Simulation summary

| Compound | Space group | System | Theory | Remark | Result | experiment |
|---|---|---|---|---|---|---|
| C12H32Br2CoO10 | P-1 | - | r2SCAN+rVV10 | - | mean Bader atomic volume of cobalt 9.8 Å³; mean Bader atomic volume of hydrogen 5.5 Å³; mean Bader atomic volume of carbon 7.6 Å³; mean Bader atomic volume of oxygen 14.5 Å³; mean Bader atomic volume of bromine 39.5 Å³ | - |
| Ca3NiSn4 | Pmmn | - | DFT-r2SCAN | - | computed electronic band gap Eg with SOC included 0.00 eV | - |
| HoI2Br | C2/m | - | r2SCAN+rVV10 | - | average volume per atom 40 Å3/atom | - |
| Sc3InN4 | Pm-3m | +2% biaxial strain in the (001) plane, other dimensions held | PBE0 | - | computed electronic band gap 2.1 eV | - |
| YMnTe3 | Pnma | - | r2SCAN+rVV10 | - | largest local moment 4.07 μ_B; magnetization 0.34 T; Fermi-level spin polarization magnitude 78 %; energy of the lowest non-ferromagnetic order relative to the ferromagnetic state 20 meV per magnetic atom | - |
| (101)-oriented ZrYSb surface | I4/mmm | outermost layer Sb, subsurface Zr and, on the other side, outermost layer Y, subsurface Zr | r2SCAN+rVV10 | - | average surface energy 1.56 J/m^2; average tensile surface stress (τ11 + τ22)/2 1.5 N/m | - |
| ordered Mg0.4Cd0.4Zn0.2Te | R3m | - | PET-OMat-S+D3(BJ) (machine-learned potential) | - | E_f -0.5 eV atom⁻¹ | - |
| amorphous Ge31Sb14Se55 | - | - | r2SCAN+rVV10 | a learned potential made the glass; this method failed its lab check; its conductivities tend to be low | thermal conductivity (Allen-Feldman, 100 K) 0.161 W/(m K); thermal conductivity (Allen-Feldman, 150 K) 0.172 W/(m K); thermal conductivity (Allen-Feldman, 200 K) 0.177 W/(m K); thermal conductivity (Allen-Feldman, 250 K) 0.179 W/(m K); thermal conductivity (Allen-Feldman, 400 K) 0.182 W/(m K); thermal conductivity (Allen-Feldman, 500 K) 0.182 W/(m K) | - |
| NaPr2S2O8F3 | C2/c | - | DFT-r2SCAN | - | conduction-band effective mass 4.70 m0 | - |
| Sm(NO3)3·6H2O | P-1 | - | r2SCAN+rVV10 | - | average volume per atom 9 Å3/atom | - |
| Al4Pt3RhLa2 | P-4m2 | - | DFT-r2SCAN | - | interband contribution to ε2 at 3 eV 8.6; interband contribution to ε2 at 5 eV 7.4 | - |
| ordered Sn0.25Ge0.75Te | R3m | - | r2SCAN+rVV10 | - | Bader partial charge averaged over Sn sites 0.67 e; Bader partial charge averaged over Ge sites 0.40 e; Bader partial charge averaged over Te sites -0.47 e | - |
| non-crystalline Te39Ge33Se28 | - | - | r2SCAN+rVV10 | a learned potential made the glass | density 4.989 g/cm^3; Young's modulus of elasticity 22.130 GPa; mean number of nearest neighbours 2.680; mean bond length ⟨d⟩ 2.544 Å; energy of formation ΔEf -0.049 eV atom⁻¹ | - |
| In2Cu3Ca | Cmcm | - | DFT-r2SCAN | - | maximum ρλ over the transport axes 18.1 ×10⁻¹⁶ Ω m² | - |
| BaAl4Se7 | Pmn21 | - | r2SCAN+rVV10 | - | computed minimum direct band gap 2.98 eV | - |
| ordered GaAs0.5Sb0.5 | Pmm2 | - | DFT-r2SCAN | - | average volume per atom 26 Å3/atom | - |
| Ba2SrTi2O7 | I4/mmm | - | DFT-r2SCAN | - | effective mass of conduction electrons within the a–b plane 0.47 m0 | - |
| NiAgF3 | Pnma | - | r2SCAN+U | - | VB1–VB2 splitting in the spin channel of the VBM 0.00 eV | - |
| Sc2O7Te2 | C2/c | - | r2SCAN shifted to the HSE06 gap | - | refractive index at 589 nm nearly normal to the bc plane 2.01; refractive index for 589 nm light polarised parallel to the b-axis 2.04; RI at 589 nm (5° from the c axis) 2.06 | - |
| TlAgCd2Te4 | Pmn21 | - | r2SCAN+rVV10 | - | energy relative to competing phases 47 meV per atom | - |
| CoNiZnF6 | P-31c | - | r2SCAN+U | - | average on-site harmonic force constant for zinc 183 N/m; average on-site harmonic force constant for nickel 201 N/m; average on-site harmonic force constant for cobalt 216 N/m; average on-site harmonic force constant for fluorine 117 N/m | - |
| P-6m2 InSe(0001) on P42/mbc PdSe(100) | - | - | r2SCAN+rVV10 with HSE06 band edges | - | valence-band edge of InSe above that of PdSe -0.0215 eV; conduction-band edge of InSe above that of PdSe 0.172 eV | - |
| Fm-3m Mg2Ge(110) on I41/amd HfSiO4(101) | - | - | r2SCAN+rVV10 with HSE06 band edges | - | valence-band edge of Mg2Ge above that of HfSiO4 5.09 eV; conduction-band edge of Mg2Ge above that of HfSiO4 -1.78 eV | - |
| HgSnSrO2I2 | Cm | - | MACE-MPA-0 (machine-learned potential) | - | average volume per atom 27 Å3/atom | - |
| PdCoSi2 | P4mm | - | MACE-MPA-0 (machine-learned potential) | - | C44 79.07 GPa; Voigt-Reuss-Hill Poisson ratio ν_VRH 0.373 | - |
| Cu3Au-type Pt3Cr | - | - | DFT (LDA) | - | lowest optical phonon frequency at Γ (imaginary shown as negative) 126.6 1/cm | - |
| Sn4LiRb2 | P-1 | - | DFT-r2SCAN | - | energy above hull (E_hull) 0.0 meV per atom; crystal binding energy relative to isolated atoms 2.65 eV atom⁻¹; density 4.26 g/cm^3; formation energy with SOC -0.349 eV atom⁻¹ | - |
| (010)-oriented BaAs2 surface | Pc | outermost layer half a layer of Ba, subsurface 2 As, Ba and As, from the bulk band edges | DFT-HSE06 | - | surface ionization energy 3.2 eV | - |
| hexagonal lanthanum oxide | - | uniaxial strain ε = -1.5% along [1-100] | PET-MAD-S 1.6+D3(BJ) (machine-learned potential) | - | average volume per atom 16 Å3/atom | unstrained La2O3 (Ia-3): volume 18.62 Å³/atom (diffraction) |
| BVO4 | I4_1/amd | - | DFT-HSE06 | - | computed lowest direct bandgap 2.438 eV | - |
| ordered PtSe0.5S0.5 | P-4m2 | calculated at 600 K | DFT-r2SCAN | - | median free path of the heat carriers 100 nm; median heat-carrier speed 2.4 km/s; median lifetime of the phonons responsible for heat conduction 37 ps | - |
| hexagonal Mn3Ge | P63/mmc | +2.4% biaxial strain in the (11-20) plane | DFT-PBEsol | without LO-TO splitting | top zone-centre optical mode 312 1/cm | - |